Calculated properties

cubic Cs₂NaErF₆ in Fm3̄m was studied in r2SCAN (remark: without LO-TO splitting), where its highest zone-center phonon frequency equals 481 cm-1.
Within r2SCAN, cubic LiRuIn₂ in Fm3̄m (remark: without LO-TO splitting) is found to have a highest zone-center phonon frequency of 340 cm-1.
In experiments on CaFe2O4 (Pnma), the highest zone-centre phonon is 654 cm⁻¹ (single crystal, 300 K, polarized Raman scattering). Within r²SCAN+U, CaFe2O4 in Cmcm (remark: without LO-TO splitting) is found to have a highest zone-center phonon frequency of 681 cm-1.
As measured, MgSiO3 (R-3) has a highest zone-centre phonon of 802 cm⁻¹ (powder, 293 K, Raman spectroscopy). monoclinic MgSiO₃ in P2₁/m was studied in r²SCAN+D3(BJ) (remark: without LO-TO splitting), where its highest zone-center phonon frequency equals 1048 cm-1.
Within LDA, orthorhombic ordered CdS₀.₂₅Te₀.₇₅ in Amm2 (remark: without LO-TO splitting) is found to have a highest zone-center phonon frequency of 253 cm-1.
Within HSE06, orthorhombic BaSrY₄O₈ in Pmc2₁ (remark: without LO-TO splitting) is found to have a highest zone-center phonon frequency of 621 cm-1.
rhombohedral LiYS₂ in R3̄m was studied in r2SCAN (remark: without LO-TO splitting), where its highest zone-center phonon frequency equals 312 cm-1.
monoclinic NaHSO₄ in P2₁/c was studied in r2SCAN (remark: without LO-TO splitting), where its highest zone-center phonon frequency equals 3211 cm-1.
Within r2SCAN, cubic ZnS₂ in Pa3̄ (remark: without LO-TO splitting) is found to have a highest zone-center phonon frequency of 502 cm-1.
orthorhombic Ba₂Tl₂O₅ in Ima2 (under biaxial strain of -2.4% in the (001) plane) was studied in PBEsol (remark: without LO-TO splitting), where its highest zone-center phonon frequency equals 566 cm-1.
LaScNi2Sn2 in P-3m1 (+1.5% shear strain between [11-20] and [0001]) was studied in MACE-MPA-0 (machine-learned potential) (remark: without LO-TO splitting), where its highest zone-center phonon frequency equals 219 cm-1.
Al4PAs2Sb in P-42m was studied in GFN1-xTB (tight binding) (remark: without LO-TO splitting), where its highest zone-center phonon frequency equals 392 cm-1.